Task: estimate the PBE0@PBE result for ZrSnS2Se2 [C2, #5] (-3% uniaxial strain along [010]).
Answer: calculated minimum vertical band gap 2.829 eV

Q: What does r²SCAN give for w-BN [P63mc] (+1% biaxial strain in the (10-10) plane)?
A: The calculated minimum vertical band gap is 8.864 eV.
When BN (hexagonal (layered), P63/mmc) is measured, the smallest direct gap is 6.42 eV (film, 300 K, photocurrent excitation spectroscopy).

Task: estimate the HSE result for YAgO2 [P6_3/mmc, #194].
Answer: calculated minimum vertical band gap 4.057 eV

Q: What does GGA-PBEsol give for BaAlGeH [P3m1] (+2% biaxial strain in the (0001) plane, other dimensions held)?
A: The calculated minimum vertical band gap is 1.035 eV.

Task: estimate the r²SCAN result for MgAgAs-type ScAuSn.
Answer: calculated minimum vertical band gap 1.482 eV

Q: What does GGA-PBE give for InGa5P5As [P3m1, #156] (+2% uniaxial strain along [0001], other dimensions held)?
A: The calculated minimum vertical band gap is 0.523 eV.

Q: What does GGA-PBEsol give for B3P2Sb [I-4m2, #119]?
A: The calculated minimum vertical band gap is 0.371 eV.

Task: estimate the optB86b-vdW result for rock-salt strontium selenide.
Answer: calculated minimum vertical band gap 2.735 eV
In experiments on it, the smallest direct gap is 4.47 eV (NaCl type, single crystal, 2 K, direct gap at X point).

Task: estimate the HSE06@PBE result for alpha-cristobalite SiO2 [P41212].
Answer: calculated minimum vertical band gap 7.407 eV
As measured, SiO2 (P42/mnm) has an optical gap of 8.75 eV (single crystal, 290 K, optical absorption threshold).

Q: What does GGA-PBE give for GeSiO4 [C2, #5]?
A: The calculated minimum vertical band gap is 4.656 eV.

Q: What does PBE0 give for cesium auride (CsAu) [Pm-3m, #221] (at 3 GPa)?
A: The calculated minimum vertical band gap is 1.779 eV.

Task: estimate the HSE06@PBE result for 2H-silicon carbide [P6_3mc, #186] (+1% biaxial strain in the (10-10) plane, other dimensions held).
Answer: calculated minimum vertical band gap 5.025 eV
Experiment gives unstrained SiC (3C, F-43m) a smallest direct gap of 6.0 eV (298 K).